Q: What does hybrid DFT (HSE06) give for tetragonal intermetallic LaPtBi₂ (space group P4/nmm, tetragonal)?
A: The min. optical phonon freq. at Γ (imag. as negative) is -44.18 cm^-1.

Task: estimate the r²SCAN with HSE06 band edges result for an indium-for-zinc substitution (InZn) in monoclinic zinc gold fluoride (ZnAu₂F₈) (space group P2₁/c, monoclinic) (defect formation energy minimized over growth conditions) (remark: further charges may be stable).
Answer: E_form at the VBM (q = +1) -1.55 eV, E_form at the VBM (q = 0) 0.91 eV and E_form at the VBM (q = -1) 4.92 eV

Task: estimate the DFT (PBEsol) result for CsPbInCl6 (space group P312).
Answer: length of lattice vector a 7.124 Å and lattice parameter c 7.405 Å

Q: What does r²SCAN+D3(BJ) give for monoclinic C₁₂H₁₂S₄ (space group C2/m, monoclinic) (pressure: 4.5 GPa)?
A: The average volume per atom is 9.0 Å³ per atom.

Task: estimate the r²SCAN+rVV10 result for tetragonal CuGa₃As₂Te₂ (space group P4̄m2, tetragonal).
Answer: aa component of the lattice thermal conductivity tensor at 300 K (BTE with r2SCAN force constants) 15.66 W/mK, lattice thermal conductivity along the b axis at 300 K (BTE, r2SCAN) 15.66 W/mK, r2SCAN BTE lattice thermal conductivity along c at 300 K 9.88 W/mK, phonon mean free path at 50% cumulative lattice thermal conductivity at 300 K (BTE, r2SCAN) 95.5 nm, average LTC at 300 K excluding isotope scattering, from r2SCAN Boltzmann transport calculations 14.10 W/mK and relative weight of four-phonon processes in the scattering of heat-conducting phonons at 300 K (r2SCAN Boltzmann transport) 12.3 %

Q: What does r²SCAN+rVV10 give for HgCdTe2 (space group P-4m2)?
A: The ΔE(VB1–VB2) is 0.00 eV.

Task: estimate the DFT (PBEsol) result for tetragonal zirconium indium telluride (ZrInTe) (space group I4/mmm, tetragonal).
Answer: C33 158.6 GPa, C44 50.48 GPa, VRH Poisson's ratio 0.260, polycrystalline longitudinal sound velocity 4.493 km/s, speed of sound (shear waves, polycrystal) 2.558 km/s and θ_D^el 296.6 K

Task: estimate the r²SCAN and r²SCAN+rVV10 result for tetragonal Al₂SbAs (space group P4̄m2, tetragonal).
Answer: highest LO frequency of the IR-active modes 365 cm^-1

Q: What does DFT (r2SCAN) give for a germanium-for-indium substitution (GeIn) (site 2 of 4) in triclinic In₄AlP₂As₃ (space group P1, triclinic) (sublattice concentration 1/12)?
A: The calculated largest E_g near the Fermi energy is 0.487 eV and the calculated energy of the lowest unoccupied state relative to the highest occupied state is 0.000 eV.

Q: What does r²SCAN+rVV10 give for monoclinic cobalt tantalum telluride (Co₂TaTe₆) (space group C2/m, monoclinic)?
A: The average volume per atom is 25.2 Å³ per atom.

Task: estimate the HSE06+SOC result for electrons in AgCuAl2S4 (space group I-42m).
Answer: Seebeck coefficient at 300 K and a carrier concentration of 1e+18 cm⁻³ -318 μV K⁻¹, Seebeck coefficient at 300 K and a carrier concentration of 1e+19 cm⁻³ -139 μV K⁻¹ and Seebeck coefficient at 300 K and a carrier concentration of 1e+20 cm⁻³ -37 μV K⁻¹

Q: What does hybrid DFT (HSE06) give for the hydrogen–hydrogen complex (Hᵢ–Hᵢ) in 2H-WSe₂ (space group P6₃/mmc, hexagonal)?
A: The (2+/0) CTL above the VBM is 0.07 eV and the (2+/0) CTL below the CBM is 1.38 eV.

Q: What does DFT (PBEsol) give for K2AgSbO4 (space group I-4) (+2% biaxial strain in the (001) plane, other dimensions held)?
A: The min. optical phonon freq. at Γ (imag. as negative) is -37.08 cm^-1.

Task: estimate the rVV10 result for monoclinic zirconium titanium telluride (ZrTiTe₄) (space group P2/m, monoclinic) (uniaxial ε_[001] = -3%, ε_⊥ = 0) (remark: doubtful).
Answer: DOS within ~0.2 eV of E_F 0.383 states/eV per atom

Task: estimate the r²SCAN+rVV10 on a learned potential's paths result for barium vacancy migration in orthorhombic Ba₃GeO (space group Pnma, orthorhombic) (ion charge: 2, path: the easiest that leads in all three directions).
Answer: activation energy for migration in all three dimensions 0.47 eV

Task: estimate the DFT (r2SCAN) result for Heusler TiCo₂Al (space group Fm3̄m, cubic).
Answer: DOS within ~0.2 eV of E_F 0.295 states/eV per atom, mean Fermi velocity ⟨v_F⟩ 4.583 10⁵ m/s, spin polarization P close to the Fermi level 98.96 % and largest on-site spin moment 0.817 μB
Experiment gives it an ordered moment of 0.35 μB (for Co).

Task: estimate the DFT (r2SCAN) result for tetragonal intermetallic RuPd₄ (space group I4/m, tetragonal).
Answer: magnetic moment 0.00 μ_B/atom

Q: What does DFT (r2SCAN) give for tetragonal lithium yttrium chromium oxide (LiYCr₂O₈) (space group I4̄m2, tetragonal)?
A: The V_zz(Li) is 0.073 ×10²¹ V/m², the Li quadrupolar asymmetry parameter η_Q is 0.00, the size of the Li NMR quadrupolar coupling C_Q is 0.071 MHz, the highest nuclear quadrupole resonance frequency of lithium is 0.035 MHz, the V_zz(Y) is 3.85 ×10²¹ V/m² and the Y quadrupolar asymmetry parameter η_Q is 0.00.

Task: estimate the DFT (r2SCAN) result for tetragonal intermetallic La₄Co₂Rh (space group I4̄2d, tetragonal).
Answer: formation energy per atom -0.14 eV atom⁻¹

Q: What does rVV10 give for monoclinic sodium cobalt oxide (Na₇Co₂O₆) (space group C2/c, monoclinic)?
A: The local spin moment on Co is 2.35 μB and the local spin moment on O is 0.26 μB.

Q: What does r²SCAN+rVV10 give for trigonal manganese gallium sulfide (Mn₂Ga₂S₅) (space group P3̄m1, trigonal)?
A: The sliding barrier ΔE_slide is 1.62 meV Å⁻² and the sliding energy barrier (higher value if there are two interlayer gaps) is 1.62 meV Å⁻².

Q: What does r²SCAN+rVV10 give for triclinic C₂₀H₃₂MnN₆O₁₂ (space group P1̄, triclinic)?
A: The magnetic moment is 0.07 μ_B/atom.

Q: What does DFT (r2SCAN) give for hexagonal titanium niobium tin nitride (TiNbSnN) (space group P6̄m2, hexagonal)?
A: The mean Bader charge on titanium atoms is 1.48 e, the mean Bader charge on niobium atoms is 1.12 e, the mean Bader charge on tin atoms is -0.76 e and the mean Bader charge on nitrogen atoms is -1.84 e.

Task: estimate the hybrid DFT (HSE06) result for Ca2IrH5 (space group I4mm) (on the lattice of Sr2IrH5) (remark: without LO-TO splitting).
Answer: highest phonon wavenumber at q = 0 (without LO–TO splitting) 1995 cm^-1